DFT results

crystal & symmetry & case & functional & result & experiment \\
\hline
Cu2C6N5H4Br & Cc & - & r2SCAN+rVV10 & net spin moment 0.00 μB/atom & - \\
Cd$_{2}$P$_{3}$Cl & No. 15 & - & DFT-r2SCAN & crystal density 4.32 g/cm3; decomposition energy (negative if stable) 2 meV/atom; cohesive energy of the solid 2.76 eV per atom & - \\
Sb$_{2}$SeTe$_{2}$ & No. 6 & two-dimensional crystal, 2-layer & MACE-MPA-0+D3(BJ) (machine-learned potential) & cleaving energy 0.46 J/m^2 & - \\
Tl3ICl2 & P4/mmm & (110) surface & HSE06, with the vacuum from r2SCAN+rVV10 & surface HSE06-calculated ionization energy (IE) 5.89 eV; EA (HSE06, most stable surface) 3.41 eV & - \\
AlReSi & No. 123 & - & DFT-PBE & net spin moment 0.00 μB/atom & - \\
SnSi$_{6}$C$_{3}$ & No. 8 & under 9 GPa & PET-MAD-S 1.6 (machine-learned potential) & average volume per atom 13.0 Å³/atom & - \\
RbS & Cmce & - & r2SCAN+rVV10 & crystal density 2.75 g/cm3; decomposition energy (negative if stable) 12 meV/atom; cohesive energy of the solid 3.05 eV per atom & RbS (phase not stated): density 2.79 g/cm³ \\
YNi2In & Fm-3m & - & DFT-r2SCAN & crystal density 7.92 g/cm3; decomposition energy (negative if stable) 107 meV/atom; cohesive energy of the solid 4.31 eV per atom; D(E$_{F}$) 0.62 per eV per atom & - \\
KCuZrSe3 & Cmmm & - & a calculation of effective masses (r2SCAN on HSE06's structure, without spin-orbit coupling) & direction-averaged hole mass 0.50 m_e; electron effective mass for density of states calculations 0.79 m_e; electron effective mass in the lightest direction 0.27 m_e; m*$_{e}$ along the heaviest axis 5.02 m_e; splitting between the lowest and next conduction bands at the conduction band minimum 0.37 eV; density of states effective mass of holes m$_{dh}$ 1.56 m_e & - \\
SnS & No. 141 & - & DFT-r2SCAN & optical dielectric constant 16.64 & SnS (Pnma): electronic permittivity 14 (single crystal, along c, 300 K, oscillator fit to polarised far-infrared reflectivity) \\
MgCaF$_{4}$ & No. 88 & - & DFT-PBE & crystal density 2.99 g/cm3; decomposition energy (negative if stable) 43 meV/atom; cohesive energy of the solid 5.02 eV per atom & - \\
Lu$_{2}$CaTe$_{2}$Br$_{4}$ & No. 12 & - & DFT-HSE06 & calculated energy band gap 2.58 eV & - \\
ordered Ge$_{0.5}$Si$_{0.5}$Cl$_{2}$ & No. 38 & - & r2SCAN+rVV10 & crystal density 2.26 g/cm3; decomposition energy (negative if stable) 206 meV/atom; cohesive energy of the solid 3.40 eV per atom & - \\
ZnTcRe & No. 164 & spin polarisation off & DFT-r2SCAN & average volume per atom 14.4 Å³/atom & - \\
PtTeS & No. 156 & - & r2SCAN+rVV10 & E$_{form}$ -0.38 eV per atom & - \\
infinite-layer CuCaO$_{2}$ & - & - & DFT-r2SCAN & average volume per atom 11.6 Å³/atom & - \\
Ba$_{2}$Sb$_{2}$Se$_{5}$ & No. 164 & - & r2SCAN+rVV10 & calculated energy band gap 0.48 eV & - \\
Pt2Mo-type Ni$_{2}$Mo & - & - & DFT-r2SCAN & incompressibility 257 GPa & - \\
ordered In$_{0.5}$Al$_{0.5}$N & No. 166 & - & LDA (VWN) & calculated energy band gap 1.86 eV & In0.5Al0.5N (alloy, wurtzite, P63mc): optical gap 2.56 eV (film, sputtered on sapphire, degenerate n-type 10^20-10^21 cm-3, Burstein-Moss shifted) \\
NaNCO & No. 160 & - & DFT-r2SCAN & hole conductivity effective mass (directional harmonic mean) 2.329 m_e & - \\
ordered InSe$_{0.75}$S$_{0.25}$ & No. 156 & P3m1 configuration, 17% heteroatomic pairs & r2SCANh & calculated energy band gap 1.26 eV & - \\
ScLiSe$_{2}$ & No. 122 & - & DFT-HSE06 & calculated energy band gap 3.32 eV & - \\
rock-salt BaS & No. 225 & under 0.5 GPa & DFT-PBEsol & average volume per atom 31.4 Å³/atom & BaS (Fm-3m) at ambient pressure: volume 32.58 Å³/atom (diffraction) \\
Na2Cd3Te4 & P-43m & - & AM05 & calculated energy band gap 1.04 eV & - \\